DFT results

crystal & space group & case & method & remark & result \\
\hline
Ca$_{4}$SbAsO & #107 & calculated at 300 K & r2SCAN meta-GGA & - & cubic force at classical thermal amplitudes (% of harmonic) 16; four-phonon share of heat-carrying phonon scattering in per cent 10; coherences' conductivity κ$_{C}$ as a percentage of total lattice thermal conductivity 4 \\
Cs3Ba2NpS6 & C2/m & - & r2SCAN+rVV10 & - & DOS effective mass m$_{d}$* of the conduction band 7.3 m₀; effective density of states for electrons at T = 300 K 4.9e+20 per cm³; energy difference from the first conduction band to the next with the same spin 0.00 eV; hole mass 10 m₀; effective hole mass for density of states calculations 9.2 m₀; valence-band effective DOS at 300 K 7e+20 per cm³ \\
CaGeSeO$_{6}$ & #163 & - & HSE06 hybrid DFT & - & calculated smallest direct band-gap energy E$_{g}$,dir 5.09 eV; calculated SOC-corrected band gap 5.00 eV \\
Sc$_{2}$CrSbO$_{8}$ & #65 & - & r2SCAN+U & - & unsigned quadrupole coupling constant (QCC) of Cr 4.42 MHz; highest Cr NQR frequency 2.47 MHz; zz component of the Sb electric-field-gradient tensor in its principal axis system 10.6 ×10²¹ V/m²; η of the EFG at Sb 0.55; unsigned quadrupole coupling constant (QCC) of Sb 139 MHz; highest Sb NQR frequency 39.7 MHz \\
AgCdAlF$_{6}$ & #163 & - & r2SCAN meta-GGA & - & hole effective mass in the ab plane 8.4 m₀; hole mass parallel to the c-axis 6.4 m₀ \\
NiIrF$_{6}$ & #148 & - & r2SCAN+U & - & distance to the convex hull 0.0 meV atom⁻¹; calculated density 6.25 g/cm^3 \\
Ba2AuN & R-3m, rhombohedral & - & HSE06 with spin–orbit coupling & - & undoped a-axis Seebeck coefficient at 600 K -388 μV K⁻¹; undoped a-axis Seebeck coefficient at 900 K -296 μV K⁻¹; intrinsic Seebeck coefficient along the c axis at 600 K -129 μV K⁻¹; intrinsic Seebeck coefficient along the c axis at 900 K -105 μV K⁻¹ \\
Sr$_{2}$Cu$_{2}$ZrS$_{5}$ & #12 & CB electrons & r2SCAN with spin–orbit coupling & The undoped crystal's own electrons and holes change the coefficient by 10 μV/K or more up to 10¹⁹ per cm³ at 600 K and up to 10²⁰ at 900 K, and the second set's often at heavier doping and lower temperature too. Those values hang on the gap, and on giving electrons and holes the same relaxation time. r2SCAN usually makes a gap too narrow. HSE06 gives these bands a gap of 0.91 eV & S at carrier concentration 1e+18 cm⁻³ and T = 600 K -123 μV K⁻¹; S at carrier concentration 1e+19 cm⁻³ and T = 600 K -284 μV K⁻¹; S at carrier concentration 1e+20 cm⁻³ and T = 600 K -195 μV K⁻¹; S at carrier concentration 1e+21 cm⁻³ and T = 600 K -61 μV K⁻¹ \\
Ca$_{2}$TiO$_{4}$ & #55 & (101) facet & r2SCAN meta-GGA & - & surface energy per unit area 0.92 J/m2 \\
Ca5AgSn4 & P4/mmm & - & r2SCAN meta-GGA & - & 3d-projected local density of states at the Fermi level per eV per calcium atom 0.25; 4d-projected local density of states at the Fermi level per eV per silver atom 0.018; 5s-projected local density of states at the Fermi level per eV per tin atom 0.054; 5p-projected local density of states at the Fermi level per eV per tin atom 0.39 \\
Ag$_{4}$Al$_{3}$ & #139 & (001) facet, 13.9 Å slab & r2SCAN+D4 & - & average DOS within approximately ±0.2 eV of the Fermi level 0.450 states/eV per atom \\
beta-LiFePO$_{4}$ & - & - & r2SCAN+U & - & heat capacity per unit mass at constant volume and 298 K 0.749 J g⁻¹ K⁻¹ \\
CaAl$_{2}$O$_{4}$ & #11 & - & a hybrid's calculation of manganese's light (HSE06 ΔSCF on r2SCAN+U's structure, scaled to measurement) & - & E$_{em}$(Mn²⁺) 1.821 eV \\
SrMgCu2Zn2 & P-3m1 & - & r2SCAN+SOC & - & cell volume per atom 19.4 Å^3/atom \\
TlGa$_{2}$I$_{3}$ & #139 & - & r2SCAN+rVV10 shifted to the HSE06 gap & - & refractive index in the long-wavelength limit 2.65; high-frequency dielectric constant 7.02; refractive index at a wavelength of 589 nm 3.02; birefringence in the long-wavelength limit 0.022; birefringence (λ = 589 nm) 0.018; lowest photon energy with direct absorption coefficient α$_{dir}$ ≥ 1 μm⁻¹ 2.22 eV \\
LaPd$_{2}$SiP & #107 & - & r2SCAN meta-GGA & - & hyperbolic bandwidth 0.00 eV; ⟨ε$_{2}$^inter⟩ (800–2500 nm) 18 \\
Sn3PoSe8 & R-3m & - & r2SCAN+rVV10 & - & distance to the convex hull 12 meV atom⁻¹; cohesion energy 3.22 eV atom⁻¹; calculated density 6.02 g/cm^3; formation energy with SOC -0.317 eV atom⁻¹ \\
GdMg & #123 & - & r2SCAN meta-GGA & - & gadolinium 5d occupation number per atom 2.6; centroid of the occupied Gd 5d PDOS (E$_{F}$ = 0) -1.16 eV; gadolinium 4f occupation number per atom 7.0; centroid of the occupied Gd 4f PDOS (E$_{F}$ = 0) -5.65 eV \\
Co$_{2}$Ru$_{4}$Ni$_{6}$Cu$_{3}$ & #12 & uniaxial strain ∥ [010]: -0.75% & HSE12 & - & average DOS within approximately ±0.4 eV of the Fermi level 0.351 states/eV per atom; spin polarization around the Fermi energy 3.45 %; largest local magnetic moment (spin contribution) 2.421 Bohr magnetons \\
ordered BeCl$_{1.5}$I$_{0.5}$ & #8 & neutral Cl-site vacancy (site 1 of 3), 36 atoms per supercell & rVV10 & - & total magnetization of the cell 1 Bohr magnetons; largest local magnetic moment (spin contribution) 0.148 Bohr magnetons \\
MoNi$_{4}$Pd$_{3}$ & #139 & - & r2SCAN meta-GGA & - & ⟨ε$_{2}$^inter⟩ (800–2500 nm) 82 \\
Tl$_{2}$SrBr$_{4}$ & #12 & - & HSE06 hybrid DFT & - & calculated smallest direct band-gap energy E$_{g}$,dir 3.99 eV; calculated SOC-corrected band gap 3.74 eV; calculated minimum direct band gap with spin-orbit coupling 3.74 eV \\
Tl3Sm2DyS6 & C2/m & - & r2SCAN+rVV10 & 4f levels left out & distance to the convex hull 1 meV atom⁻¹; calculated density 6.64 g/cm^3; formation energy with SOC -1.681 eV atom⁻¹ \\
Cs$_{4}$In$_{3}$PuBr$_{12}$ & #229 & - & r2SCAN+rVV10 & - & μ_Pu 4.83 Bohr magnetons \\
Ti2MoCo & P4/mmm & - & r2SCAN meta-GGA & - & spontaneous magnetization 0.074 T; spin polarization P at the Fermi energy 9 % \\
Rb3MnH5 & I4/mcm & - & optB88-vdW & not the ground state & largest local magnetic moment (spin contribution) 4.163 Bohr magnetons \\
LaPd$_{2}$In & #194 & (0001) facet, half a layer of Pd termination above In & r2SCAN meta-GGA & - & work function Φ 4.12 eV \\
InNbO$_{3}$ & #148 & - & r2SCAN meta-GGA & - & low-frequency dielectric constant 23.0 \\
ZnSnP$_{4}$O$_{12}$ & #14 & spin-restricted & r2SCAN meta-GGA & - & E$_{f}$ -2.12 eV atom⁻¹ \\
Ag$_{2}$SnTe$_{2}$ & #15 & - & r2SCAN+rVV10 & - & average atomic basin volume of silver from Bader analysis 20.9 Å^3; average atomic basin volume of tin from Bader analysis 24.9 Å^3; average atomic basin volume of tellurium from Bader analysis 37.9 Å^3 \\
Cs$_{3}$AuBr$_{2}$ & #139 & - & WC & doubtful: it includes the strain energy of another functional's geometry & E$_{f}$ -1.31 eV atom⁻¹ \\
CoTi(PO$_{4}$)$_{2}$ & #2 & - & r2SCAN+U & - & elastic tensor component C$_{11}$ 131 GPa; elastic tensor component C$_{12}$ 6.7 GPa; elastic tensor component C$_{13}$ 51.8 GPa; elastic tensor component C$_{22}$ 139 GPa; elastic tensor component C$_{23}$ 6.4 GPa; elastic tensor component C$_{33}$ 149 GPa \\